Cd₃Zn₃SeTe₅ (P2/m, monoclinic), under 3 GPa pressure; HSE06; calculated electronic band gap 0.00 eV
ZrMnNiAl₅ (I4mm, tetragonal); r2SCAN; calculated electronic band gap 0.00 eV
TaPd₂In (P4/mmm, tetragonal), using the ZrPd₂In cell parameters; HSE06; calculated electronic band gap 0.00 eV
Sc₄AgCu (P4/mmm, tetragonal); vdW-DF-cx; calculated electronic band gap 0.00 eV
YCrSe₃ (Pnma, orthorhombic); HSE06; calculated electronic band gap 0.72 eV
Gd(NO3)(OH)2 (P21); PBE0; calculated electronic band gap 6.58 eV
SrScCuSSe₂(110) surface (Cmcm, orthorhombic), 11.2 Å slab; MS-B86bl; calculated electronic band gap 1.33 eV
C₃H₆CrN₂O₆ (P2₁/m, monoclinic), (001)-plane biaxial strain: -1.5%; PBEsol0; calculated electronic band gap 3.59 eV
α-MnMoO4-type CrVO₄ (C2/m, monoclinic); HSE06; calculated electronic band gap 3.71 eV; vs measured: CrVO4 (phase II): band gap = 2.6 eV
Rb₂HgV₂O₇ (R3̄m, rhombohedral); HSE06; calculated electronic band gap 4.55 eV
Ag2ZnSnS4 (I-42m), +1.5% biaxial strain in the (001) plane; HSE06; calculated electronic band gap 1.35 eV
NaV2O4 (C2/c); r2SCAN0; calculated electronic band gap 2.24 eV
M'-type LuTaO₄, (100)-plane biaxial strain: +2.4%, cell clamped out of plane; DD-RSH-CAM; calculated electronic band gap 7.13 eV
K₃Gd(C₂O₄)₃·3H₂O (P1̄, triclinic); r2SCAN+rVV10; calculated electronic band gap 3.57 eV
BaW₂O₆(TeO₃) (Pnma, orthorhombic); HSEsol; calculated electronic band gap 4.18 eV
Ag₃FePd₃O₈ (C2/m, monoclinic); r2SCAN+U; calculated electronic band gap 0.00 eV
tetragonal Cu₂HgI₄; HSE06; calculated electronic band gap 1.95 eV; vs measured: Cu2HgI4 (I-42m): band gap = 1.96 eV (film, optical measurement)
CaAuZn₂(001) surface (Cmcm, orthorhombic), 10.2 Å slab; r2SCAN+SOC; calculated electronic band gap 0.00 eV
Zr₅Te₆ (P3̄m1, trigonal); HSE06; calculated electronic band gap 0.00 eV
SmYBr₃ (C2/m, monoclinic); r2SCAN+rVV10 (remark: 4f levels left out); calculated electronic band gap 0.74 eV
Cd₂HgSe₃ (Imm2, orthorhombic); HSE06; calculated electronic band gap 0.92 eV
Ba₂In₂Te₃ (R3̄m, rhombohedral); HSE06; calculated electronic band gap 1.22 eV
InGa5Bi6 (P3m1), -1% biaxial strain in the (0001) plane; HSE06; calculated electronic band gap 0.00 eV
PbSb2O6-type CaSb₂O₆; HSE06; calculated electronic band gap 4.78 eV; vs measured: band gap = 3.6 eV (layered structure)
RbSbCl2F2 (P2/c); HSE06; calculated electronic band gap 4.56 eV
C₁₅H₁₈N₂O (P1̄, triclinic); r2SCAN+rVV10; calculated electronic band gap 3.02 eV
Y₆SiS₅ (C2/m, monoclinic); r2SCAN; calculated electronic band gap 0.00 eV
BaPd₂SnS₄ (I4̄2m, tetragonal); HSE06; calculated electronic band gap 0.00 eV
TiIrTe4 (P2/m); r2SCAN+rVV10; calculated electronic band gap 0.00 eV
NaCmPo₂ (R3̄m, rhombohedral); HSE06; calculated electronic band gap 1.60 eV
Ba₂LaGaS₅ (P1̄, triclinic); HSE06; calculated electronic band gap 3.14 eV
ZrSnTe₄ (Cmc2₁, orthorhombic); HSE06; calculated electronic band gap 0.50 eV